Electron affinity
- barium: 0.14 eV
- lanthanum: 0.56 eV
- cerium: 0.60 eV
- praseodymium: 0.11 eV
- neodymium: 0.097 eV
- europium: 0.12 eV